Simulation summary

With HSE06, we obtain for Sr3FeNb2O9 [P-1] a computed E_g^dir of 1.76 eV.
With r²SCAN+rVV10, we obtain for Tl3Bi3TiSe8 [R-3m] a NN Ti–Se separation of 2.62 angstrom, a NN Bi–Se separation of 2.92 angstrom and a NN Tl–Se separation of 3.19 angstrom.
Calculations on orthorhombic ordered MgS0.25Se0.75 [Amm2, No. 38] (ε_biax = +3.6% in the (001) plane, all other strains zero) with PBEsol yield a computed smallest direct gap of 2.217 eV.
With r2SCAN, we obtain for CsCuSc2S4 [Cmcm] a heat of formation of -1.70 eV atom⁻¹.
Calculations on tetragonal Ca2PtBi [P4/mmm, No. 123] with r²SCAN+rVV10 yield a heat of formation of -0.89 eV atom⁻¹.
With r2SCAN, we obtain for hexagonal Mn3Fe3Ge2 [P-6m2, No. 187] a density of electronic states at ε_F of 0.57 per eV per atom.
Calculations on Co3O4 [Fd-3m] with vdW-DF3-opt2 yield a heat of formation of -1.21 eV atom⁻¹. Experimentally, it has a formation enthalpy of -892 kJ/mol, or -1.32 eV/atom (298 K, thermochemical tables).
Calculations on tetragonal Y2Be2ZrO7 [P-421m, No. 113] with r2SCAN yield a magnetization M of 0.00 μB per atom.
With r2SCAN, we obtain for Mg2MnIn3S8 [C2/m] (at 600 K) a frequency ω at which the normalized cumulative κ_L reaches 50% of 38 cm⁻¹ and a frequency ω at which the normalized cumulative κ_L reaches 90% of 110 cm⁻¹.
With r²SCAN+U, we obtain for Li2Mn(AsO4)(CO3) [P21/m] a m_h* (∥ b) of 3.7 m_0 and an effective mass of holes in the a direction of 24 m_0.
With r2SCAN, we obtain for rhombohedral CaRuO3 (calcium ruthenium trioxide) [R-3, No. 148] a Pugh ratio (K/G) of 2.76, a compressional wave velocity of 6.58 km/s, a transverse acoustic velocity of 3.25 km/s, a mean acoustic wave velocity of 3.65 km/s, a Debye temperature θ_D of 469 K and a glass limit of κ_lat of 1.4 W/mK. Measurements on CaRuO3 (orthorhombic distorted perovskite, Pnma) find a Debye temperature of 370 K (ceramic, calorimetric, from T^3 term, 3-10 K, thermal-relaxation calorimetry).
Calculations on monoclinic ZnBe4Se5 [P21, No. 4] with r²SCAN+rVV10 yield a volume of 18.0 Å³ per atom.
With r2SCAN, we obtain for monoclinic ordered Cd0.75Hg0.25Se [Cm, No. 8] a computed band gap E_g of 0.58 eV.
With r2SCAN, we obtain for orthorhombic Ba2CuAg [Amm2, No. 38] an unscreened intraband plasma energy of 3.58 eV, a minimum unscreened ħω_p over polarizations of 2.93 eV, a lowest plasmon excitation energy of 5.59 eV, a localised surface plasmon Q factor (−ε_1/ε_2) for 633 nm light of 0.72, a solar energy absorption of an opaque layer of 43 % and a visible light transmittance of a 10 nm film of 47 %.
Calculations on tetragonal Ba8As5H [I-4, No. 82] with r²SCAN+rVV10 yield a m_h (∥ ab) of 1.3 m_0 and a hole effective mass along the c axis of 1.6 m_0.
Calculations on rhombohedral Co3Pd2 [R-3m, No. 166] (FM) with PBEsol yield a cell parameter a of 2.612 angstrom, a lattice parameter c of 31.32 angstrom, a density of 10.49 g/cm³ and an average nearest-neighbour interatomic distance of 2.522 angstrom.
With r²SCAN with HSE06's shift, we obtain for amorphous Ge38Se34Te28 (remark: a learned potential made the glass; this method failed a lab check: Tauc gap, between like materials) a computed Tauc optical gap of 0.717 eV.
With HSE06 + spin-orbit coupling, we obtain for the GaN–InxAl1−xN (x = 0.375) heterointerface, (10−10) orientation, at the in-plane lattice constant of ZnO a computed bandgap of GaN of 3.05 eV and a computed bandgap of In0.375Al0.625N of 2.91 eV.
Calculations on a CrSr gate electrode on a-SiO2 with r²SCAN with HSE06 band edges (remark: a learned potential made the glass; doubtful) yield a barrier height Φ_Bp of 6.19 eV.
Calculations on wulfenite (PbMoO4) [I41/a] with r2SCAN yield an energy above hull (E_hull) of 0.0 meV/atom, an energy of cohesion of 5.28 eV atom⁻¹, a density of 6.79 g/cm³ and a ΔE_f with SOC of -1.912 eV atom⁻¹. In the lab, it shows a density of 6.816 g/cm³ (wulfenite, tetragonal, X-ray) and a formation enthalpy of -1060 kJ/mol (solution calorimetry).
With r²SCAN+rVV10, we obtain for monoclinic Rb2SrPaSe4 [P2/m, No. 10] a heat of formation of -1.82 eV atom⁻¹.
With r2SCAN, we obtain for NiPdIn4 [I4/mcm] a product of resistivity and electron mean free path along the least favourable axis of 14.7 ×10⁻¹⁶ Ω m².
Calculations on monoclinic SrGeV2O8 (110) [C2/m, No. 12] (9.2 Å thick film) with PBEsol yield a surface ionization energy of 8.20 eV.
Calculations on I-42d AgGaSe2(110) on top of I-42d MgSiAs2(110) with r²SCAN+rVV10 (remark: not checked against measurements) yield a VBO (AgGaSe2 relative to MgSiAs2) of -0.09 eV and a CBO (AgGaSe2 relative to MgSiAs2) of -0.72 eV.